What is the first ionization potential of Yb? It is 6.25 eV. The measured first ionization potential of N is 14.53 eV. In the gas phase, P has a first ionization potential of 10.49 eV as a free atom. The first ionization potential of Tm is 6.18 eV.